Computed values

| crystal | symmetry | case | theory | K0 [GPa] | experimental value |
|---|---|---|---|---|---|
| Ba2In3Ga4Sn | P-4m2 | - | r²SCAN | 46 | - |
| Mo2SbS2 | P21/m | - | r²SCAN | 86 | - |
| V2Rh3Pd | Cmmm, #65 | - | r²SCAN | 242 | - |
| KNaMnH6 | F-43m, #216 | - | r²SCAN | 19 | - |
| D03 FeCo3 | - | - | r²SCAN | 204 | - |
| SrAg6In4 | P-6, #174 | - | r²SCAN | 67 | - |
| Pd2HfSb | P6_3/mmc, #194 | - | r²SCAN | 153 | - |
| In2PbI6 | R3 | - | PET-MAD-S 1.6 (machine-learned potential) | 10 | - |
| Ca3AsBrCl2 | P4/mmm, #123 | on the lattice of Ca3PBrCl2 | BLYP | 39 | - |
| BiCuOSe | P4/nmm, #129 | - | RPBE | 67 | bulk modulus 83 GPa (powder, synchrotron XRD in diamond anvil cell) |
| HfTa5Mo4 | P4/mmm, #123 | - | r²SCAN | 207 | - |
| Hf4FeCuP2 | Pm, #6 | - | r²SCAN | 158 | - |
| Nb2Mo2SiC3 | P6_3/mmc, #194 | - | r²SCAN | 264 | - |
| α-Ga2O3 | R-3c, #167 | - | r²SCAN | 235 | bulk modulus 220 GPa (powder, synchrotron X-ray diffraction in a diamond-anvil cell) |
| Rb4P2Se9 | C2/c | - | r2SCAN+rVV10 | 16 | - |
| KV5O8 | C2/m, #12 | - | r²SCAN | 105 | - |
| CaLiP | P6_3/mmc, #194 | - | PET-OMat-S (machine-learned potential) | 50 | - |
| Mn6Si5 | Ibam | - | r²SCAN | 157 | - |
| Zr5InBi3 | P6_3/mcm, #193 | - | r²SCAN | 103 | - |
| RhS2O6F2 | P-1 | - | r2SCAN+rVV10 | 24 | - |
| galena (PbS) | Fm-3m | - | PBEsol | 60 | bulk modulus 62 GPa (298 K, adiabatic) |
| BaCaZnBi2 | Cmc2_1, #36 | - | r2SCAN+rVV10 | 37 | - |
| α-quartz SiO2 | - | - | r²SCAN | 38 | bulk modulus 38.3 GPa (single crystal, Hill average of measured single-crystal constants) |
| SrRhCuZn | R3m | - | r²SCAN | 63 | - |